Crystal; Symmetry; Case; Functional; Remark; Result; expt.
Co₅V₃; Cmmm; -; DFT (r2SCAN); -; states at the Fermi level 0.67 per eV per atom; -
SiSe; Cmc2₁; (010) facet; r2SCAN+D4; -; surface energy 0.12 J/m²; -
RbCl₂F; P4/mmm; neutral Cl vacancy defect, simulation box of 32 atoms; hybrid DFT (HSE06); -; "mean outward shift of the defect site's first shell of neighbours 0.313 Å; largest shift of a host atom 0.313 Å"; -
MnLuSi; Pnma; -; DFT (r2SCAN); metallic, and in good metals electrons carry most of the heat; "bulk over shear modulus 1.36; longitudinal sound speed 4.76 km/s; transverse sound speed 2.90 km/s; mean sound speed 3.20 km/s; Debye temperature 365 K; minimum lattice thermal conductivity 0.86 W/(m K)"; Debye temperature = 333 K (polycrystal, calorimetric, T³ term below 10 K)
MgAgF₆; P3̄1c; -; hybrid DFT (HSE06); -; "sizes of the largest moments within atomic spheres (Ag) 0.40 μB; sizes of the largest moments within atomic spheres (F) 0.22 μB"; -
CaPb2O2Cl2; C2/m; -; r2SCAN+rVV10 shifted to the HSE06 gap; -; "refractive index at long wavelengths 2.03; electronic permittivity 4.14; refractive index at 589 nm 2.10; birefringence at long wavelengths 0.069; birefringence at 589 nm 0.074; Abbe number 21"; -
NiRu₈MoTa₂; P3m1; -; DFT (PBEsol); -; density of states within about 0.4 eV of the Fermi level 1.122 states/eV per atom; -
ordered ZnGe₀.₅Si₀.₅P₂; I4̄; Ge vacancy defect; r2SCAN with HSE06 band edges; further charges may be stable; "zero phonon line (electron capture at charge +1) 1.14 eV; relaxation energy (electron capture at charge +1) 0.44 eV; mean phonon energy (electron capture at charge +1) 28 meV; lower bound on the Huang Rhys factor (electron capture at charge +1) 16.0; classical barrier to nonradiative capture (electron capture at charge +1) 0.27 eV; emission peak if radiative (electron capture at charge +1) 0.69 eV"; -